Simulation summary

Q: What does DFT (r2SCAN) give for a neutral vacant selenium site (Va_Se) in 2H-MoSe2 (Se-rich conditions)?
A: The E_form is 2.91 eV.

Q: What does r2SCAN+rVV10 give for Cs3Nd2SmS6 (C2/m)?
A: The average Cs Bader charge is 0.79 e, the average Nd Bader charge is 1.97 e, the average Sm Bader charge is 1.96 e and the average S Bader charge is -1.38 e.

Task: estimate the DFT (r2SCAN) result for MoPd9Au2 (P4/mmm).
Answer: magnetic moment 0.00 μ_B/atom

Task: estimate the hybrid DFT (HSE06) result for the (010) surface of Ga3Al2As3Sb2 (Cm) (4.1 Å film).
Answer: surface energy γ 0.50 J/m²

Task: estimate the phonons at Γ and the response to a field (r2SCAN+rVV10) result for Mg2HgZn2Se5 (C2) (temperature: 900, bands: hse06, carriers: electrons, doping: 19).
Answer: static dielectric constant used in AMSET 9.7 and effective polar-mode energy Epo 23 meV

Task: estimate the hybrid DFT (HSE06) result for ZrMoO5 (C2/c).
Answer: computed band-gap energy 3.58 eV

Task: estimate the DFT (r2SCAN) result for Ta4NbGe3 (I4/mcm).
Answer: reflectivity at 450 nm 52 %, reflectivity at 550 nm 52 %, reflectivity at 633 nm 55 % and reflectivity at 650 nm 55 %

Q: What does r2SCAN+U give for Mn2Pd3O8 (C2/m) (remark: without LO-TO splitting)?
A: The top zone-centre optical mode is 624 cm⁻¹.

Q: What does DFT-PBEsol give for HfTiSi2O8 (C222) (-0.75% uniaxial deformation along [010])?
A: The minimum optical phonon frequency ω_min at the Γ point (imaginary modes negative) is 121.0 cm⁻¹, the lattice thermal conductivity at 300 K, averaged over x, y and z is 7.145 W m-1 K-1 and the isotropic average of the lattice thermal conductivity tensor at 300 K in the absence of isotopic disorder is 7.160 W m-1 K-1.

Q: What does DFT (r2SCAN) give for CaAu4Ge2 (C2/m)?
A: The modulus of rigidity (G) is 25.1 GPa, the modulus of elasticity is 68.7 GPa, the Poisson's coefficient ν is 0.37, the D_calc is 11.2 g/cm³, the inverse volume compressibility is 85.0 GPa and the AU is 1.8.

When Ca2Sb2O7 (Fd-3m) is measured, the volume is 12.27 Å³/atom (diffraction).
Task: estimate the r2SCAN+D3(BJ) result for Ca2Sb2O7 (C2/m).
Answer: cell volume per atom 16.0 Å³ per atom

Q: What does rVV10 give for Ga3N2Sb (R32)?
A: The reciprocal of the direction-averaged inverse hole effective mass is 1.787 m0.

Q: What does hybrid DFT (HSE06) give for Na2SnTeO6 (P2_1/c)?
A: The computed smallest direct band-gap energy Eg,dir is 3.00 eV.

Q: What does DFT (LDA) give for AgAuS2 (C2/m) (-1% uniaxial deformation along [100]) (remark: without LO-TO splitting)?
A: The top zone-centre optical mode is 319 cm⁻¹.

Q: What does hybrid DFT (HSE06) give for RbFeUS3 (Cmcm)?
A: The computed band gap in one spin channel is 3.24 eV.

Task: estimate the DFT (r2SCAN) result for SrRuO4 (I4_1/a) (remark: without LO-TO splitting).
Answer: top zone-centre optical mode 846 cm⁻¹

Task: estimate the DFT (r2SCAN) result for Cs3ReCl2F6 (C2/m).
Answer: spontaneous magnetization 0.076 T

Q: What does DFT (r2SCAN) give for ScAuAl (P-62c)?
A: The ΔEf is -0.83 eV atom⁻¹.

Task: estimate the WC result for Mg2Hf2Ti (I4/mmm).
Answer: cell volume per atom 20.7 Å³ per atom

Q: What does DFT (r2SCAN) give for hexagonal Ho(OH)3?
A: The distance between the nearest oxygen and hydrogen atoms is 0.96 Å and the distance between the nearest holmium and oxygen atoms is 2.39 Å.

Q: What does r2SCAN + spin-orbit coupling give for holes in CH4CsN3 (Pnma)?
A: The max. power factor/τ (T = 300 K) is 9.2 ×10¹⁰ W/(m K² s), the max. power factor/τ (T = 600 K) is 16 ×10¹⁰ W/(m K² s) and the max. power factor/τ (T = 900 K) is 18 ×10¹⁰ W/(m K² s).

Task: estimate the hybrid DFT (HSE06) result for CsHgVCl6 (C2).
Answer: computed smallest direct band-gap energy Eg,dir 2.97 eV and computed fundamental gap including spin–orbit effects 2.97 eV

Task: estimate the DFT (r2SCAN) result for Fe2NiRh (Cmmm).
Answer: average Fe Bader charge 0.52 e, average Ni Bader charge -0.27 e and average Rh Bader charge -0.77 e

Task: estimate the HISS result for NaLi2Zr3Rh3Sn3 (Imm2) (remark: doubtful).
Answer: reciprocal of the direction-averaged inverse hole effective mass 0.525 m0

Task: estimate the HSE06 with r2SCAN's spin-orbit shift result for a bilayer with Mo0.5W0.5Se2 on top of MoSSe.
Answer: computed band gap Eg of MoSSe 1.94 eV and computed band gap Eg of Mo0.5W0.5Se2 1.76 eV

Task: estimate the r2SCAN+U result for Ca6MnO8 (Fm-3m).
Answer: density of states effective mass for electrons 1.6 m0, CB effective density of states at 300 K 5e+19 cm^-3, energy difference from the first conduction band to the next with the same spin 0.24 eV, mh* 2.7 m0, mdh* 2.9 m0 and VB effective density of states at 300 K 1.3e+20 cm^-3

Task: estimate the DFT-PBEsol result for Ba2ScO4 (I4/mmm).
Answer: minimum optical phonon frequency ω_min at the Γ point (imaginary modes negative) 83.41 cm⁻¹

As measured, Ag8SiS6 (Pna21) has a = 15.024, b = 7.428, c = 10.533 Å (diffraction, on the paper's own axes).
Q: What does BEEF-vdW give for argyrodite-type Ag8SiS6 (Pna2_1) (remark: it relaxed far from the starting structure)?
A: The lattice parameter a is 15.390 Å, the lattice constant b is 7.668 Å and the c-axis lattice parameter is 10.796 Å.

Q: What does DFT (r2SCAN) give for In2Nb3Cl9 (C2/m)?
A: The hull distance is 0.0 meV atom⁻¹, the cohesive energy is 3.96 eV atom⁻¹ and the D_calc is 3.74 g/cm³.

Q: What does DFT (r2SCAN) give for Ti3Ru2Zn (P4/mmm) (remark: metallic, and in good metals electrons carry most of the heat)?
A: The ratio of bulk modulus to shear modulus is 1.92, the longitudinal acoustic velocity is 6.37 km/s, the transverse speed of sound is 3.53 km/s, the average sound velocity is 3.93 km/s, the θD is 478 K and the theoretical minimum κL is 1.2 W m-1 K-1.

Q: What does r2SCAN+rVV10 give for C36H20F4N10O8 (P-1)?
A: The hull distance is 489 meV atom⁻¹, the cohesive energy is 5.17 eV atom⁻¹ and the D_calc is 1.64 g/cm³.

Q: What does hybrid DFT (HSE06) give for Cl on O's site in amorphous Zr2Al2O7 (mean over sites) (remark: this method failed its lab check; a learned potential made the glass; the carrier often lies away from the defect)?
A: The donor level (0/+1) above Ev is 4.31 eV, the donor level (0/+1) below Ec is 0.96 eV, the acceptor level (-1/0) above Ev is 4.42 eV, the acceptor level (-1/0) below Ec is 0.85 eV, the transition level (-1/+1) above Ev is 4.37 eV and the transition level (-1/+1) below Ec is 0.90 eV.